Computed values

CuAu-ordered InGaP2 (P-4m2) | PBEsol | electron band mass: 0.08 m_e [experimental value: InGaP2 (alloy, F-43m): electron mass 0.092 m_e (film, optically detected cyclotron resonance)]
CaCN₂ (calcium cyanamide) (No. 166) | PBE | electron band mass: 0.62 m_e
YGaN₂ (No. 156) | PBE | electron band mass: 0.15 m_e
MgO (magnesium oxide), at 4.5 gigapascals | r²SCAN+D4 | electron band mass: 0.38 m_e
GaInN2 (I-42d) | rev-vdW-DF2 (remark: doubtful: the gap is so narrow that the bands may be inverted) | electron band mass: 0.03 m_e
LiZn₂BO₄ (No. 31) | r2SCAN | electron band mass: 0.42 m_e
Na₄IBr₃ (No. 221) | LDA | electron band mass: 0.28 m_e
rock-salt calcium selenide | r2SCAN | electron band mass: 0.41 m_e
bulk Janus 2H-molybdenum sulfide selenide | r²SCAN+D4 | electron band mass: 0.66 m_e
GaAlP₂ (No. 115), (110) biaxial strain, ε = +2.4% | r2SCAN | electron band mass: 0.34 m_e
β-cristobalite SiO2 (I-42d) | mBJ | electron band mass: 0.65 m_e [experimental value: SiO2 (amorphous): electron mass 0.5 m_e (film, tunnelling effective mass, thermally grown thin oxide, Fowler-Nordheim tunnelling)]
ScAlN₂ (No. 123), uniaxial strain ∥ [110]: +3.6%, transverse dimensions constant | LDA | electron band mass: 0.21 m_e
ZnBeTe₂ (No. 122) | r2SCAN | electron band mass: 0.38 m_e
K3BrO (Pm-3m) | PBEsol | electron band mass: 0.34 m_e
In₄P₃Sb (No. 215) | MS2 | electron band mass: 0.04 m_e
rock-salt CaTe (Fm-3m) | PBEsol | electron band mass: 0.33 m_e